Simulation summary

crystal	space group	case	functional	remark	result	experiment
AlMoReO8	P-1	-	NEVPT2	-	energy of Cr³⁺'s ⁴T2 band 1.88 eV; energy of Cr³⁺'s ⁴T1(F) band 2.94 eV	-
rock salt cesium chloride	-	-	DFT-PBEsol	-	Poisson's ratio (Hill average) 0.305; longitudinal speed of sound in a polycrystal 2.632 km/s; transverse speed of sound in a polycrystal 1.395 km/s; elastic Debye temperature 134.7 K	CsCl (CsCl structure, Pm-3m): transverse speed of sound = 1.585 km/s (polycrystal, derived from elastic constants and density, VRH average); CsCl (CsCl type, Pm-3m): longitudinal speed of sound = 2.82 km/s (286 K, Hill average from single-crystal constants, ultrasonic pulse); CsCl (Pm-3m): Poisson's ratio = 0.27, Debye temperature = 175 K (from measurements near half the Debye temperature)
CsAgHg3O4	P-42m	temperature: 300	Boltzmann equation in r2SCAN	-	mean lattice thermal conductivity at 300 K by the Boltzmann equation in r2SCAN 0.45 W/(m K)	-
B3 aluminum antimonide	-	-	DFT-PBEsol	-	volume 29.2 Å³ per atom	volume = 28.86 Å³/atom (diffraction)
Li2BaTiS4	I-42m	-	r2SCAN+rVV10	-	magnetic moment 0.00 μB per atom	-
YbAl2C2	P-3m1	-	DFT-r2SCAN	-	volume 12.6 Å³ per atom	-
CoNiP	P4/nmm	-	DFT-r2SCAN	-	density 7.72 g/cm³; energy above competing phases 82 meV/atom; cohesive energy 4.68 eV/atom; states at Fermi level 0.14 per eV per atom	-
ScGaN2	P3m1	-1% biaxial strain in the (0001) plane	DFT-PBEsol	-	strain normal to the (0001) plane 1.184 %	-
boron nitride (BN)	P-6m2	at 1 GPa	GW (G0W0 from PBE)	-	computed smallest direct gap 6.021 eV	BN (hexagonal (layered), P63/mmc): smallest direct gap = 6.42 eV (film, 300 K, photocurrent excitation spectroscopy)
BaHg3	P63/mmc	-	DFT-r2SCAN	-	volume 30.5 Å³ per atom	-
KTlCl4	I41/a	-	DFT-PBE	-	volume 33.3 Å³ per atom	volume = 30.33 Å³/atom (diffraction)
BeP2O4F4	I-4	-	r2SCAN+rVV10	-	volume 25.4 Å³ per atom	-
Mg2SSe	R3m	-	revPBE	-	computed widest gap near the Fermi level 2.885 eV; computed gap between filled and empty levels 2.885 eV	-
LuAu2In	Fm-3m	aluminum substitutional on indium, 1 in 8	DFT-PBEsol	-	substitution energy -0.22 eV	-
TiTaAg2	P-6m2	-	DFT-r2SCAN	-	computed band gap 0.00 eV	-
Al2PAs	I-42d	-	DFT (LDA)	-	formation energy -0.53 eV per atom	-
Pd3BrCl5	Cm	-	r2SCAN+rVV10	-	magnetic moment 0.00 μB per atom	-
Ti4Nb11Cu	P-43m	-	DFT-r2SCAN	-	density 7.63 g/cm³; energy above competing phases 58 meV/atom; cohesive energy 5.78 eV/atom; states at Fermi level 1.21 per eV per atom	-
Cd2Co3O8	P-1	-	r2SCAN+U	-	density 6.25 g/cm³; energy above competing phases 35 meV/atom	-
Cs2Pt3Se4	Fmmm	-	DFT-r2SCAN	-	formation energy -0.84 eV per atom	-
UMnB4	Cmmm	-	DFT-PBE	-	density 9.84 g/cm³; energy above competing phases -4 meV/atom; cohesive energy 6.45 eV/atom; states at Fermi level 0.78 per eV per atom	-
rock-salt BaSe	Fm-3m	+1.5% biaxial strain in the (001) plane	PET-MAD-S 1.6+D3(BJ) (machine-learned potential)	-	energy relative to the unstrained cell 5.067 meV/atom; mean in-plane stress, positive in tension 1.427 GPa	-
lithium selenide (Li2Se)	P63/mmc	-	r2SCAN+D4	-	density 2.87 g/cm³; energy above competing phases 158 meV/atom	Li2Se (Fm-3m): density = 2.91 g/cm³
AcTaO4	C2/c	-	DFT-HSE06	-	computed least direct gap 6.29 eV	-
LiB6C	Amm2	-	r2SCAN, of the electrons alone, at long wavelengths	-	refractive index 2.664; birefringence 0.468	-
AlB2N2P	I-4m2	-	DFT-PBEsol	doubtful	static dielectric constant 11.4	-
BiGaO3	R3c	-	r2SCAN+rVV10	-	density 9.05 g/cm³; cohesive energy 4.52 eV/atom	-
ZnSi(OH)6	P1	-	r2SCAN+rVV10	-	formation energy -1.57 eV per atom	-
rock-salt HfC	Fm-3m	-	WC	-	formation energy -1.08 eV per atom	formation enthalpy = -230.1 kJ/mol (298 K)
CdBeSSe	P3m1	-	MACE-MPA-0+D3(BJ) (machine-learned potential)	without LO-TO splitting	highest zone-center phonon 540 cm⁻¹	-
Hf4Ta2N5	R-3m	-	DFT-r2SCAN	-	formation energy -1.60 eV per atom	-
CaYCrO4	Aem2	-	r2SCAN+U	-	largest atomic moment 2.31 μB; magnetisation 0.00 T; lead of parallel spins over the best other order -67 meV per magnetic atom	-